First-principles data

| Crystal | Symmetry | Case | Theory | Remark | Result | measured |
|---|---|---|---|---|---|---|
| orthorhombic SrGa2S4 (strontium thiogallate) | Fddd | at 300 K | r²SCAN | - | κ_L 3.1 W/(m·K); lattice thermal conductivity without isotope scattering 3.1 W/(m·K); polycrystalline lattice thermal conductivity (100 nm grain size) 1.8 W/(m·K); phonon thermal diffusivity 2.0 mm²/s; heat capacity at constant volume (C_v) 1.58 MJ/(m³ K); anharmonic phonon linewidth as a percentage of phonon frequency (weighted by heat capacity) 1.9 | - |
| Y6IrO12 | R-3 | - | r²SCAN | - | energy above hull (E_hull) 0.0 meV atom⁻¹; cohesive energy per atom 6.73 eV per atom; mass density 5.95 g/cm³; heat of formation with spin-orbit effects included -3.263 eV per atom | - |
| Ba2ScAsO6 | Fm-3m | - | r²SCAN | - | Ba 5p orbital occupancy per atom 5.9; Ba 5p-band center vs. VBM (occupied states) -10.07 eV; Sc 3d orbital occupancy per atom 1.3; Sc 3d-band center vs. VBM (occupied states) -2.75 eV; As 4s orbital occupancy per atom 0.7; As 4s-band center vs. VBM (occupied states) -9.04 eV | - |
| orthorhombic MgSiAsP | I212121 | - | r²SCAN | - | mass density 2.98 g/cm³; E_compound − E_competing phases 4 meV atom⁻¹; cohesive energy per atom 3.63 eV per atom | - |
| perovskite EuRhO3 | - | - | r²SCAN | - | average volume per atom 11.9 Å³ per atom | volume = 11.71 Å³/atom (294 K, diffraction) |
| monoclinic AuNbS3 | P21/m | - | r2SCAN+rVV10 | - | elastic constant C44 18.3 GPa; elastic constant C55 4.1 GPa; elastic constant C66 7.8 GPa; elastic constant C15 4.3 GPa; elastic constant C25 -1.7 GPa; elastic constant C35 -5.3 GPa | - |
| PdZn3 | I4/mmm | - | r²SCAN | - | density of electronic states at ε_F 0.20 per eV per atom | - |
| monoclinic Tl2SrTa2O7 | C2/m | - | r2SCAN+rVV10 shifted to the HSE06 gap | - | direct-transition absorption onset at α = 1 × 10⁴ cm⁻¹ 4.12 eV; calculated excess of the optical onset over the energy gap 1.31 eV; direct-transition absorption onset at α = 10 × 10⁴ cm⁻¹ 4.18 eV; coefficient of direct absorption for 589 nm light 0.00 per μm; theoretical maximum power conversion efficiency of a 0.5 μm thick solar cell from direct absorption 0.0 % | - |
| cubic Y2O3 | Ia-3 | at 300 K | r²SCAN | - | median phonon MFP for thermal transport 130 nm; κ-weighted median phonon speed 3.4 km s⁻¹; median relaxation time of heat-carrying phonons 30 ps | - |
| tetragonal LaV2Ir2 | I4/mmm | - | r²SCAN | - | ε″ (interband, 3 eV) 14; ε″ (interband, 5 eV) 14 | - |
| trigonal TlMnAs3S6 | P31c | - | r²SCAN | without LO-TO splitting | highest Γ-point phonon frequency 392 cm⁻¹ | - |
| tetragonal TlAlSe2 | I4/mcm | - | r2SCAN+rVV10 | - | in-plane (ab) hole effective mass 0.40 m_e; c-axis hole effective mass 3.8 m_e | - |
| Li2VO3 | C2/m | - | r2SCAN+U, quasi-harmonic to first order | - | mean linear thermal expansivity α (r2SCAN+U, T = 300 K) 18.7 ppm/°C; average Grüneisen parameter at 300 K (r2SCAN+U) 1.69; r2SCAN+U thermal pressure coefficient at 300 K 6.05 MPa/K | - |
| LaYZn2As2O2 | P4mm | Y vacancy, in the growth that favours it most | r2SCAN with HSE06 band edges | - | charge-state 0 formation energy (E_F at the VB maximum) 4.74 eV; charge-state -1 formation energy (E_F at the VB maximum) 4.75 eV; charge-state -2 formation energy (E_F at the VB maximum) 4.81 eV; charge-state -3 formation energy (E_F at the VB maximum) 4.94 eV | - |
| amorphous In54Sn40Si6 oxide | - | - | r2SCAN+rVV10 | a learned potential made the glass | ρ 6.53 g/cm³ | - |
| monoclinic TlBiO2 | P2/c | - | rev-vdW-DF2 | - | mass density 8.87 g/cm³; E_compound − E_competing phases 29 meV atom⁻¹ | - |